First-principles data

Compound & Space group & Case & Method & Remark & Result & measured \\
\hline
Al₀.₇₃Hf₀.₂₇O₀.₇₀₂N₀.₆₂₂ glass & - & - & r2SCAN+rVV10 & a learned potential made the glass & phonon entropy Sph (T = 300 K) 1.82 k_B per atom; zero-point energy 85.0 meV atom⁻¹ & - \\
orthorhombic Al₂AuSc & No. 63 & - & r2SCAN & - & ΔE_hull 55 meV atom⁻¹; atomisation energy per atom 4.28 eV/atom; density of states at the Fermi level 0.46 per eV per atom; Sommerfeld parameter γ from the bare DOS at EF 4.32 mJ/(mol K²); crystal density 6.81 g/cc; formation energy per atom including spin-orbit coupling -0.642 eV/atom & - \\
hexagonal Ni₂₀Zr₆P₁₃ & No. 174 & - & r2SCAN & - & ΔE_hull 0.0 meV atom⁻¹; atomisation energy per atom 5.33 eV/atom; density of states at the Fermi level 0.46 per eV per atom; Sommerfeld parameter γ from the bare DOS at EF 42.5 mJ/(mol K²); crystal density 7.31 g/cc & - \\
Zr3Ir & Cmcm & - & r2SCAN & - & ΔE_hull 46 meV atom⁻¹; atomisation energy per atom 6.58 eV/atom; density of states at the Fermi level 1.11 per eV per atom; Sommerfeld parameter γ from the bare DOS at EF 10.44 mJ/(mol K²); crystal density 9.13 g/cc; formation energy per atom including spin-orbit coupling -0.526 eV/atom & Zr3Ir (I-42m): Sommerfeld coefficient 17.88 mJ/(mol K²) (from the heat capacity, on a polycrystal) \\
monoclinic PtNiZr₂ & No. 11 & - & r2SCAN & - & ΔE_hull 2 meV atom⁻¹; atomisation energy per atom 6.26 eV/atom; density of states at the Fermi level 0.45 per eV per atom; Sommerfeld parameter γ from the bare DOS at EF 4.28 mJ/(mol K²); crystal density 10.1 g/cc; formation energy per atom including spin-orbit coupling -0.830 eV/atom & - \\
monoclinic Mg₂Ba₂P₃ & No. 12 & - & r2SCAN+rVV10 & - & molar heat capacity at constant volume at 50 K 46.2 J/(mol K); molar heat capacity at constant volume at 100 K 100.8 J/(mol K); molar heat capacity at constant volume at 200 K 147.0 J/(mol K); molar heat capacity at constant volume at 298 K 161.0 J/(mol K); molar heat capacity at constant volume at 600 K 170.8 J/(mol K); molar heat capacity at constant volume at 1000 K 173.6 J/(mol K) & - \\
Ca4Pd5P5 & Cmcm & - & r2SCAN & - & ΔE_hull 1 meV atom⁻¹; atomisation energy per atom 4.34 eV/atom; density of states at the Fermi level 0.34 per eV per atom; Sommerfeld parameter γ from the bare DOS at EF 11.3 mJ/(mol K²); crystal density 5.40 g/cc & - \\
tetragonal Ir₃RhCa₂Sb₄ & No. 115 & - & r2SCAN & - & ΔE_hull 60 meV atom⁻¹; atomisation energy per atom 4.72 eV/atom; density of states at the Fermi level 0.41 per eV per atom; Sommerfeld parameter γ from the bare DOS at EF 9.7 mJ/(mol K²); crystal density 9.68 g/cc; formation energy per atom including spin-orbit coupling -0.585 eV/atom & - \\
VPt3 & Pm-3m & +3% biaxial strain in the (001) plane, other dimensions held & PBEsol+DMFT & - & Sommerfeld coefficient γ 46.16 mJ/(mol K²) & - \\
hexagonal VNb₂TaN₄ (112̄0) & No. 187 & 5.8 Å film & PBEsol+DMFT & - & Sommerfeld coefficient γ 19.352 mJ/(mol K²) & - \\
tetragonal MgAg₂AsS₄ & No. 82 & - & r2SCAN & - & ΔE_hull 124 meV atom⁻¹; atomisation energy per atom 3.18 eV/atom; density of states at the Fermi level 0.35 per eV per atom; Sommerfeld parameter γ from the bare DOS at EF 6.56 mJ/(mol K²); crystal density 3.97 g/cc & - \\
tetragonal InVHf₂ & No. 123 & -0.5% biaxial strain in the (001) plane & PBEsol+DMFT & - & Sommerfeld coefficient γ 16.616 mJ/(mol K²) & - \\